Ba1 Ge1 Li2 O4 (P3_121) was studied in DFT-r2SCAN, where its calculated density equals 4.57 g/cm³, its E_hull (compound itself excluded from the hull) equals 5 meV/atom and its cohesive energy E_c equals 4.95 eV atom⁻¹.
In1 Na1 Se2 (R-3m) was studied in DFT-PBEsol, where its mean atomic volume equals 23.8 A^3/atom. Experimentally, it has a volume of 23.79 Å³/atom (diffraction).
ordered CaMg0.5Cd1.5 (P6_3/mmc) was studied in DFT-PBEsol, where its mean atomic volume equals 24.7 A^3/atom.
Within GFN1-xTB (tight binding), ordered Sn0.5Ge0.25Si0.25 (P3m1) (under biaxial strain of +1.5% in the (0001) plane) is found to have a wavenumber of the lowest-lying optical phonon at the Brillouin zone centre (negative if imaginary) of 27.50 cm^-1.
Within r2SCAN, harmonic, BeWN2 (P63mc) (element: Be) is found to have a one-dimensional root-mean-square displacement of beryllium at 298 K from r2SCAN of 0.074 Å.
Within DFT-r2SCAN, Be2 Ir3 Lu1 (P6/mmm) is found to have a calculated density of 15.12 g/cm³, an E_hull (compound itself excluded from the hull) of 60 meV/atom, a cohesive energy E_c of 6.24 eV atom⁻¹ and a density of states at the Fermi level of 0.53 per eV per atom.
Within DFT-r2SCAN, Al1 In1 S3 (I4_1/amd) is found to have a shear modulus G of 31 GPa and a Young's modulus of 79 GPa.
Within DFT-r2SCAN, Cu1 Hg1 Mg1 Sc1 (P4/nmm) (without spin polarization) is found to have a formation enthalpy of -0.31 eV atom⁻¹.
B2 MgAu was studied in TPSS, where its computed energy gap equals 0.00 eV.
Within DFT-r2SCAN, Sb2 Se2 Sn1 Te2 (R-3m) (+1.6% biaxial strain parallel to (0001), zero out-of-plane strain) is found to have a computed energy gap of 0.00 eV.
strontium squarate (I4/mcm) was studied in DD-r2SCANH with spin-orbit coupling, where its lowest direct band-to-band transition energy minus band gap in DD-r2SCANH equals 0.32 eV.
K1 S1 Sc1 Se1 (R3m) was studied in r2SCAN+rVV10, where its formation enthalpy equals -1.97 eV atom⁻¹.